Simulation summary

We ran r2SCAN on orthorhombic Pd$_5$CuSn$_2$ [Pbam] and found that its volume is 16 Å³ per atom.
When Mg3NiO4 [Pmmn] is calculated with r2SCAN+U, the volume is 10 Å³ per atom.
We ran HSE06 on monoclinic Ca$_2$HfZrAs$_4$ [P2/m] and found that its volume is 23 Å³ per atom.
When monoclinic Ca$_3$Ga$_2$Ge$_2$ [C2/m] is calculated with r2SCAN, the volume is 24 Å³ per atom.
When VSi2 [Fddd] is calculated with r2SCAN, the volume is 13 Å³ per atom. Measurements on VSi2 (P6422) find a volume of 12.82 Å³/atom (diffraction).
We ran BLYP on rhombohedral IGZO [R3m] (biaxial ε$_∥$ = -1.5%, (11$\bar{2}$0) plane) and found that its volume is 12 Å³ per atom.
When tetragonal PdNiAu$_6$ [I4/mmm] (biaxial ε$_∥$ = +2%, (001) plane) is calculated with r2SCAN, the volume is 16 Å³ per atom.
When tetragonal Pt$_2$AgB$_2$ [I4/mmm] is calculated with r2SCAN, the volume is 13 Å³ per atom.
When orthorhombic CaPrO(BO$_3$) [Pnma] is calculated with r2SCAN, the volume is 14 Å³ per atom.
We ran HSE06 on Ti3Nb3Pt2 [Pmm2] and found that its volume is 16 Å³ per atom.
When cubic Cr$_3$Ga [Pm$\bar{3}$n] is calculated with r2SCAN, the volume is 14 Å³ per atom. In the lab, Cr3Ga (Pm-3n) shows a volume of 12.58 Å³/atom (diffraction).
When orthorhombic La$_3$RhGe [Pnma] is calculated with r2SCAN, the volume is 29 Å³ per atom.
We ran MACE-MPA-0 (machine-learned potential) on cubic NaCaPbNbO$_6$ [F$\bar{4}$3m] and found that its volume is 14 Å³ per atom.
When orthorhombic ZrCu$_2$Ni$_2$Ga [Imm2] is calculated with HSE06, the volume is 13 Å³ per atom.
We ran WC on CsPb2F5 [I4/mmm] and found that its volume is 19 Å³ per atom.
When δ-TiH2 [Fm-3m] is calculated with PBE, the volume is 7 Å³ per atom. When TiH2 (Fm-3m) is measured, the volume is 7.42 Å³/atom (diffraction).
We ran r2SCAN+U+rVV10 on cubic Cs$_2$CdMnCl$_6$ [Fm$\bar{3}$m] and found that its volume is 27 Å³ per atom.
When monoclinic CsRbK$_2$I$_4$ [P2/m] is calculated with WC, the volume is 46 Å³ per atom.
When tetragonal InGa$_3$N$_4$ [I$\bar{4}$2m] is calculated with r2SCAN, the volume is 12 Å³ per atom.
We ran PBEsol on hexagonal copper monosulfide [P6$_3$mc] and found that its volume is 17 Å³ per atom. In the lab, CuS (P63/mmc) shows a volume of 17.01 Å³/atom (diffraction).
We ran rVV10 on monoclinic Sn$_3$GeS$_4$ [Pm] and found that its volume is 25 Å³ per atom.
When SnPbHgO2Cl2 [Cm] is calculated with PBEsol, the volume is 21 Å³ per atom.
We ran r2SCAN on tetragonal SrPdPtGe$_2$ [P4/nmm] and found that its volume is 20 Å³ per atom.
When cubic ScTiFeCo [F$\bar{4}$3m] is calculated with r2SCAN, the volume is 14 Å³ per atom.
We ran PET-OMat-S (machine-learned potential) on K4Ca4AsP3 [I4mm] and found that its volume is 32 Å³ per atom.
When Be2SeTe [I-42d] is calculated with r2SCAN, the volume is 20 Å³ per atom.
When tetragonal Mn$_3$Pt [P$\bar{4}$m2] (biaxial ε$_∥$ = +3%, (100) plane) is calculated with MACE-MPA-0 (machine-learned potential) (remark: doubtful), the volume is 14 Å³ per atom. In the lab, unstrained Mn3Pt (Pm-3m) shows a volume of 14.08 Å³/atom (diffraction).
When trigonal WVN [P3m1] is calculated with MACE-MPA-0 (machine-learned potential), the volume is 11 Å³ per atom.
We ran PBEsol on GeSi3 [P-6m2] and found that its volume is 21 Å³ per atom.
When hexagonal ZnTi$_4$N$_3$ [P6$_3$/mmc] is calculated with r2SCAN, the volume is 11 Å³ per atom.
When Ni8Pt8B [Amm2] is calculated with r2SCAN, the volume is 13 Å³ per atom.
We ran r2SCAN on LaTh3Ru4 [P21/m] and found that its volume is 22 Å³ per atom.